Simulation summary

BaLa2PdO5 (P4/mbm), (100)-oriented surface, La termination above 2 O, from the bulk band edges by HSE => surface electron affinity 0.21 eV
HfNb2Si2 (P4/mbm) by r²SCAN => interband ε2 (3 eV) 18, interband ε2 (5 eV) 13
corundum (Al2O3), Cl_O-Y_Al by r²SCAN (remark: the host may rearrange around Cl_O–Y_Al(-1)) => metastable transition level above valence band (0/-1) 7.18 eV
NpOCl4 (I4/m) by r2SCAN+rVV10 => rms displacement along one axis at 298 K (Np) 0.118 Å, rms displacement along one axis at 298 K (O) 0.158 Å, rms displacement along one axis at 298 K (Cl) 0.175 Å
Mn2FePt8 (C2/m) by r²SCAN => nearest neighbours (Mn–Pt) 2.69 Å, nearest neighbours (Fe–Pt) 2.71 Å, nearest neighbours (Pt–Pt) 2.72 Å
BaHgGeSe4 (Ama2) by r2SCAN+rVV10 => volume 29.9 Å³/atom; vs experiment: volume = 29.65 Å³/atom (153 K, diffraction)
PtCuAl3 (P21/m) by r²SCAN => plasma frequency 5.81 eV, rms Fermi velocity 8.39 ×10⁵ m/s, resistivity times mean free path 12.9 ×10⁻¹⁶ Ω m², lowest plasma frequency 5.05 eV, highest plasma frequency 6.64 eV, resistivity times mean free path along best axis 10.1 ×10⁻¹⁶ Ω m²
CaLa14Sc (P4/mmm) by r²SCAN => net moment 0.00 μB/atom
ordered In0.4Ga0.6As0.8Sb0.2 (R3m), +1% biaxial strain in the (0001) plane by GGA-PBEsol (remark: without LO-TO splitting) => top optical phonon 248 cm-1
In2Ir2O7 (Fd-3m) by r²SCAN => absorption of a small sphere in water (400 to 700 nm) 1.7 μm²/μm³, absorption of a small sphere in water (700 to 1350 nm) 9.8 μm²/μm³
KYbFeO3 (Cmcm) by r2SCAN+U shifted to the HSE06 gap => refractive index at long wavelengths 1.84, electronic permittivity 3.37, refractive index at 589 nm 1.95, birefringence at long wavelengths 0.126, birefringence at 589 nm 0.251, onset of direct absorption at 1 per μm 2.41 eV
GeS2 (I-42d), Cl_S defect, in the growth that favours it most by r2SCAN with HSE06 band edges => formation energy with Fermi level at valence band top (charge +1) -0.75 eV, formation energy with Fermi level at valence band top (charge 0) 1.35 eV, formation energy with Fermi level at valence band top (charge -1) 3.54 eV
brownmillerite Ca2MnAlO5, V_O^{0} defect by r²SCAN => change of the net moment by a vacancy 2 μB
Li3Rh2PuS6 (C2/m) by r2SCAN shifted to the HSE06 gap => calculated onset above band gap 0.12 eV, onset of direct absorption at 10 per μm 1.86 eV, direct absorption at 589 nm 13 per μm, efficiency of an ideal solar cell 0.5 μm thick by direct absorption 25.0 %
VSb2 (I4/mcm), -2% biaxial strain in the (110) plane by LDA => calculated band gap 0.00 eV
Ta2W2MoN5 (P3m1), +2.4% uniaxial strain along [0001] by GGA-PBEsol => mean transverse strain -0.611 %